{"formula": "CsK₂Tl₃F₆", "sg": "C2/m", "xc": "r²SCAN", "Cs 5p electron count per atom (filled states)": 5.9, "occupied Cs 5p band centre relative to the VBM [eV]": -6.56, "K 3p electron count per atom (filled states)": 6.0, "occupied K 3p band centre relative to the VBM [eV]": -11.40, "Tl 6s electron count per atom (filled states)": 1.8, "occupied Tl 6s band centre relative to the VBM [eV]": -2.78}
{"formula": "PdO₂", "sg": "Pbcn", "case": "wavelength: 248", "xc": "HSE06 with independent particles, at long wavelengths", "n(0) (HSE06, IPA)": 2.96, "zero-frequency IPA birefringence from the HSE06 band structure": 0.365}
{"formula": "double perovskite Tb₂NiMnO₆", "case": "calculated at 300 K", "xc": "r2SCAN+U", "phonon thermal conductivity along the a axis [W/mK]": 7.1, "b-direction phonon thermal conductivity k_ph [W/mK]": 6.9, "lattice part of the thermal conductivity along c [W/mK]": 7.5}
{"formula": "2H-SnS₂", "sg": "P3̄m1", "case": "sulfur 2p core state, reference: 2H-TaS2, in space group 194", "xc": "r²SCAN", "binding energy relative to the valence band maximum [eV]": 160.26, "shift in binding energy [eV]": -0.55, "ΔBE (initial-state contribution) [eV]": -0.86, "screening correction to the initial-state core-level shift [eV]": 0.31}
{"formula": "AuGe13Si17P", "sg": "Pm", "xc": "r²SCAN", "remark": "metallic, and in good metals electrons carry most of the heat", "ratio of bulk modulus to shear modulus": 1.54, "v_l [km s⁻¹]": 6.26, "sound velocity v_T (shear mode) [km s⁻¹]": 3.69, "average acoustic velocity [km s⁻¹]": 4.09, "T_Debye [K]": 441, "minimum lattice thermal conductivity κ_min [W/mK]": 0.99}
{"formula": "Cs5GeP3", "sg": "Pnma", "observed": "volume = 37.21 Å³/atom (diffraction)", "xc": "r2SCAN+rVV10", "atomic volume [A^3/atom]": 36.3}
{"formula": "Ca₃AgGa₂", "sg": "Cmmm", "xc": "r²SCAN", "average partial charge on calcium by Bader partitioning [e]": 1.32, "average partial charge on silver by Bader partitioning [e]": -1.28, "average partial charge on gallium by Bader partitioning [e]": -1.33}
{"formula": "Sr₂O(CN₂)", "sg": "R3̄m", "case": "S_{N}, defect formation energy minimized over growth conditions", "xc": "r2SCAN with HSE06 band edges", "remark": "further charges may be stable", "defect formation energy at the valence band maximum (q = +1) [eV]": 1.56, "defect formation energy at the valence band maximum (q = 0) [eV]": 4.48, "defect formation energy at the valence band maximum (q = -1) [eV]": 7.18}